Computed values

We ran r²SCAN on Fe₃Mn₆Si₃O₁₆ [C2] and found that its crystal density is 4.77 g cm⁻³, its energy relative to competing phases is 61 meV atom⁻¹ and its cohesive energy is 5.48 eV per atom.
We ran r²SCAN on AuScSi [P6̄m2] (remark: doubtful: the average over energy may be far from the value at the Fermi level itself, and can even change the other way) and found that its density of electronic states g(E) within roughly 0.4 eV on either side of the Fermi level is 0.394 states/eV per atom.
When MgGeS₃ [R3̄] is calculated with PBEsol, the C13 is 44.98 GPa, the C33 is 119.8 GPa, the C44 is 29.25 GPa, the Voigt-Reuss-Hill Poisson ratio ν_VRH is 0.310, the longitudinal acoustic velocity (polycrystalline average) is 5.983 km/s and the polycrystalline transverse sound velocity is 3.142 km/s.
We ran a learned potential, harmonic, on a structure that the potential relaxed and DFT didn't on Mn₂GdH₆ [F4̄3m] (element: H) and found that its MLIP-predicted lowest ω_opt(Γ) (< 0 if imaginary) is -63 1/cm, its maximum phonon frequency at Γ from a machine-learned interatomic potential (no NAC) is 1742 1/cm, its MLIP-predicted frequency of the softest cell-doubling mode (negative for an unstable mode) is -109 1/cm, its frequency of the most unstable phonon mode with a machine-learned interatomic potential (negative, or 0 if all modes are stable) is -109 1/cm and its maximum phonon frequency (machine-learning potential) is 1768 1/cm.
We ran r²SCAN on PtIrFe₂ [I4/mmm] and found that its heat of formation is -0.3 eV per atom.
When PtBa₂ [P4₂/mnm] is calculated with rev-vdW-DF2, the total magnetic moment per atom is 0.0 μB per atom.
When CdI2-type VI₂ is calculated with r2SCAN+rVV10, the crystal density is 5.28 g cm⁻³, the energy relative to competing phases is -164 meV atom⁻¹ and the cohesive energy is 3.47 eV per atom. Experimentally, VI2 (P-3m1) has a density of 5 g/cm³ (CdI2 type, 293 K, pyknometry) and a cohesive energy of 3.4 eV per atom (heats of formation).
When MgGeN₂ [P3m1] is calculated with AM05, the lowest zone-centre optic mode frequency (negative when imaginary) is 154.1 1/cm.
When PbInLa [I4₁md] is calculated with LDA, the calculated energy band gap is 0.0 eV.
We ran r2SCAN+U on AcVO3 [Pm-3m] (remark: the magnetic order is undecided) and found that its total magnetic moment per atom is 0.0 μB per atom.
When MoK₂Cl₆ [I4/mmm] is calculated with r2SCAN+U+rVV10, the crystal density is 2.75 g cm⁻³ and the energy relative to competing phases is -39 meV atom⁻¹.
When RbOH [P2₁/m] is calculated with r²SCAN, the crystal density is 3.38 g cm⁻³, the energy relative to competing phases is 16 meV atom⁻¹ and the cohesive energy is 3.37 eV per atom. Experiment gives it a density of 3.2 g/cm³ (298 K).
When MoTaZr₃C₅ [R3m] is calculated with r²SCAN, the total magnetic moment per atom is 0.0 μB per atom.
We ran PBEsol on Pt₂Si [I4/mmm] ((001)-plane biaxial strain: -1%) and found that its lattice strain Δd/d0 of the (001) planes is 1.198 %.
When Ru₂ZrP₂ [I4/mmm] is calculated with PBE, the crystal density is 7.96 g cm⁻³, the energy relative to competing phases is 64 meV atom⁻¹, the cohesive energy is 6.20 eV per atom and the density of states at the Fermi energy is 0.36 per eV per atom.
When elpasolite LuKCs₂F₆ (gap: HSE06, wavelength: 589, thickness: 500) is calculated with r2SCAN with independent particles and HSE06's gap, at long wavelengths, the long-wavelength refractive index (IPA) is 1.46 and the Δn(ω→0) in the IPA is 0.000.
We ran r²SCAN on CuAs2 [Pa-3] and found that its ⟨σ_abs⟩/V over the 700–1350 nm band for a small sphere in H₂O is 3.3 μm² per μm³ and its ⟨σ_abs⟩/V over the 400–700 nm band for a small sphere in H₂O is 9.6 μm² per μm³.
We ran PBEsol+DMFT at 600 K with J = 0.9 eV and a fixed double counting, paramagnetic on Mn₃Lu₂Si₅ [P4/mnc] (j: 0.9, double counting: fixed, kelvin: 600) and found that its calculated paramagnetic-phase band gap from dynamical mean-field theory is 0.0 eV, its DMFT mass renormalization is 3.0, its DMFT-calculated electronic heat capacity coefficient per f.u. is 69.3 mJ/(mol K²), its largest PM-state long-lived site magnetic moment along one axis calculated with DMFT is 1.4 Bohr magnetons and its largest equal-time local moment along one axis in DMFT is 2.40 Bohr magnetons.
When rock-salt NaCl [Fm-3m] is calculated with PBEsol, the Voigt-Reuss-Hill Poisson ratio ν_VRH is 0.254, the longitudinal acoustic velocity (polycrystalline average) is 4.629 km/s, the polycrystalline transverse sound velocity is 2.656 km/s and the θD^el is 314.1 K. As measured, NaCl (Fm-3m) has a Poisson's ratio of 0.253 (295 K, Voigt-Reuss-Hill average of measured elastic constants), a longitudinal speed of sound of 4.63 km/s (298 K), a transverse speed of sound of 2.58 km/s (298 K, isotropic medium value) and a Debye temperature of 322 K (from elastic constants at 0 K).
When Cr₂GaNaO₈ [C2/m] is calculated with r²SCAN, the total magnetic moment per atom is 0.0 μB per atom.
When hexagonal diamond Si [P6₃/mmc] ((0001)-plane biaxial strain: +2%) is calculated with spline MEAM (force field), the mean atomic volume is 21 Å3/atom. Measurements on unstrained Si (Fd-3m) find a volume of 20.02 Å³/atom (diffraction).
When BiCl₃ [P6₃/m] is calculated with G₀W₀@r2SCAN, before the exciton, the calculated fundamental gap from G0W0 without electron–hole interaction is 4.55 eV.
When WVC₂ [P3m1] is calculated with r²SCAN, the crystal density is 11.09 g cm⁻³, the energy relative to competing phases is 47 meV atom⁻¹, the cohesive energy is 7.31 eV per atom and the density of states at the Fermi energy is 0.33 per eV per atom.
When TiZrC₂ [P4/mmm] (1/1 SL) is calculated with PET-OMat-S (machine-learned potential), the mean atomic volume is 12 Å3/atom.
When RuAs [Pnma] is calculated with r2SCAN+rVV10, the crystal density is 9.69 g cm⁻³, the cohesive energy is 5.20 eV per atom and the density of states at the Fermi energy is 0.171 per eV per atom.
When Ni2Te3 [R-3m] is calculated with r2SCAN+rVV10, the crystal density is 7.75 g cm⁻³, the energy relative to competing phases is 31 meV atom⁻¹, the cohesive energy is 3.67 eV per atom and the density of states at the Fermi energy is 0.53 per eV per atom. Experiment gives NiTe1.5 (alloy) a density of 7.87 g/cm³ (powder, X-ray density).
We ran r²SCAN on Ti₃ZrN₂ [Amm2] and found that its heat of formation is -1.4 eV per atom.
We ran HSE06 on NbTlO₄ [P2/c] and found that its calculated smallest direct band-gap energy Eg,dir is 3.79 eV, its crystal density is 7.87 g cm⁻³ and its energy relative to competing phases is -24 meV atom⁻¹.
When LaAuGe [P63mc] (at 1.5 GPa) is calculated with r²SCAN, the dilatation ΔV/V is -1.780 %.
We ran r²SCAN on CuSrK₂ [P3̄m1] and found that its phonon-limited resistivity along the most conductive direction at 300 K is 6.12 μΩ-cm, its ρ_max/ρ_min over crystal directions is 1.67, its r2SCAN electron-phonon resistivity at 77 K in the Ziman approximation is 1.46 μΩ-cm, its r2SCAN relative temperature coefficient of the electron-phonon resistivity, d(ln ρ)/dT, at 300 K is 0.344 % per K, its Drude momentum relaxation time at T = 300 K calculated with r²SCAN is 46.5 fs and its unscreened plasma frequency ωp from the r²SCAN functional is 3.86 eV.
When cubic BAs is calculated with PBE+D2, the mean atomic volume is 14 Å3/atom. Experimentally, it has a volume of 13.63 Å³/atom (diffraction).
When nickeline (NiAs) [P6₃/mmc] ((112̄0)-plane biaxial strain: -1%) is calculated with PBEsol, the density of electronic states g(E) within roughly 0.2 eV on either side of the Fermi level is 0.562 states/eV per atom, the mean Fermi velocity ⟨vF⟩ is 5.723 10⁵ m/s, the Drude plasma energy ħω_p averaged over directions is 6.592 eV, the direction-averaged ρλ is 7.906 10⁻¹⁶ Ω m², the elastic strain energy is 1.895 meV atom⁻¹ and the average in-plane stress (tensile positive) is -2.178 GPa.